[PBE] GdCuZn (Imm2): volume per atom = 19.4 Å³/atom
[r2SCAN] Pt2BaSi2 (I4/mmm, tetragonal): volume per atom = 21.7 Å³/atom
[r2SCAN] TiZrPb2O6 (I4mm, tetragonal): volume per atom = 13.6 Å³/atom
[PBEsol] t-Te: volume per atom = 32.0 Å³/atom [expt.: volume = 33.94 Å³/atom (diffraction)]
[SevenNet-0 (machine-learned potential)] TiGe3O8 (Immm, orthorhombic): volume per atom = 10.0 Å³/atom
[r2SCAN] cubic perovskite MgRbF3: volume per atom = 13.4 Å³/atom
[r2SCAN] TlAuBa2 (Cmcm, orthorhombic): volume per atom = 34.3 Å³/atom
[Stillinger-Weber (force field)] zinc-blende ZnSe (F-43m), +0.8% biaxial strain in the (001) plane: volume per atom = 23.0 Å³/atom [expt.: unstrained ZnSe (F-43m): volume = 22.55 Å³/atom (diffraction)]
[PET-OMAD-S (machine-learned potential)] antifluorite Na2S (Fm-3m): volume per atom = 23.0 Å³/atom [expt.: volume = 23.39 Å³/atom (diffraction)]
[r2SCAN] CsLi3N12 (P-4, tetragonal): volume per atom = 17.3 Å³/atom
[r2SCAN] Ti4CoS8 (C2/m, monoclinic): volume per atom = 17.6 Å³/atom
[r2SCAN] CoBa2H5 (I4mm, tetragonal), spin polarization neglected: volume per atom = 15.2 Å³/atom
[PBEsol] GaBAs2 (P-4m2, tetragonal), (001) in-plane biaxial strain of +1.2%: volume per atom = 18.1 Å³/atom
[r2SCAN+U] NiTb2KO5 (Pnma, orthorhombic): volume per atom = 13.3 Å³/atom
[r2SCAN] PdPb2CaO6 (Cmmm, orthorhombic): volume per atom = 13.9 Å³/atom
[r2SCAN+U] CoSnF8 (P-1): volume per atom = 13.3 Å³/atom